Calculated properties

We ran r²SCAN+rVV10 on ordered Rb₀.₅Li₀.₅IBr₃ [P1] and found that its formation energy is -0.7 eV/atom.
We ran r²SCAN+rVV10 on a c-BN (110)/Pd (100) junction (remark: this method missed its lab check) and found that its static permittivity of the film's bulk crystal along the normal is 6.94 and its electronic permittivity of the film's bulk crystal along the normal is 4.47.
When a-Si₀.₆₄Zn₀.₂₄Ti₀.₁₂O₁.₇₆ is calculated with r²SCAN+rVV10 (remark: a learned potential made the glass; this method failed its lab check; its conductivities tend to be low), the Allen-Feldman thermal conductivity at 300 K is 0.765 W/(m K) and the thermal diffusivity at 300 K is 0.411 mm²/s.
When PtCu₂Ag [Ama2] is calculated with DFT-r2SCAN, the resistivity at 300 K is 4 μΩ cm.
We ran DFT-r2SCAN on GaZr₃Hf₃Sb₂ [P6̄2m] and found that its nearest neighbours (Hf–Ga) is 2.68 Å, its nearest neighbours (Hf–Sb) is 2.92 Å and its nearest neighbours (Zr–Sb) is 3.02 Å.
We ran r²SCAN shifted to the HSE06 gap on SrMoON2 [P1] and found that its refractive index at long wavelengths is 2.87, its electronic permittivity is 8.25, its refractive index at 589 nm is 3.26, its birefringence at long wavelengths is 0.312, its birefringence at 589 nm is 0.622 and its onset of direct absorption at 1 per μm is 1.88 eV.
When IrRh₂W [Ama2] is calculated with DFT-r2SCAN, the bulk modulus is 336 GPa.
When NiCuNa₂F₇ [Imma] is calculated with r²SCAN+U, the theoretical least direct gap is 0.92 eV.
When CoNiY₂O₆ [R3̄] is calculated with r²SCAN+U, the hole mass (in the ab plane) is 0.68 m_e and the hole mass (along c) is 1.0 m_e.
Experiment gives MnBiVO5 (P-1) a band gap of 1.8 eV (powder, diffuse reflectance). When MnBiVO5 [P1] is calculated with DD-PBE0, the theoretical widest gap near the Fermi level is 3.361 eV, the theoretical gap between filled and empty levels is 3.361 eV and the largest spin moment on one atom is 4.343 μB.
We ran DFT-r2SCAN on La3NiSn7 [Amm2] and found that its resistivity times mean free path along worst axis is 48.2 ×10⁻¹⁶ Ω m².
We ran DFT-r2SCAN on CsH3P2O7·H2O [P-1] and found that its static dielectric constant is 6.
We ran DD-RSH-CAM on interstitial H (Hᵢ) in ScAcF₆ [R3̄] and found that its transition level above valence band (+1/-1) is 9.57 eV and its transition level below conduction band (+1/-1) is 3.84 eV.
When Al₁₁ZnTi₄ [P4/mmm] is calculated with DFT-r2SCAN, the bulk modulus is 116 GPa.
When Al₆Zn₂Ba [P4/mmm] is calculated with DFT-r2SCAN, the electrons per atom (filled shells, Ba 5p) is 5.9, the band centre from the Fermi level (filled shells, Ba 5p) is -13.60 eV, the electrons per atom (filled shells, Zn 3d) is 10, the band centre from the Fermi level (filled shells, Zn 3d) is -7.71 eV, the electrons per atom (filled shells, Al 3p) is 2.3 and the band centre from the Fermi level (filled shells, Al 3p) is -3.91 eV.
We ran DFT-r2SCAN on Cu4PbSiS4Se2 [Cm] (-3.6% biaxial strain in the (001) plane) and found that its lattice constant a is 6.407 Å, its lattice constant b is 11.17 Å, its lattice constant c is 6.806 Å, its density is 5.504 g/cm³, its mean distance to the nearest neighbour is 2.244 Å and its shortest distance from S to its first shell of neighbours is 2.138 Å.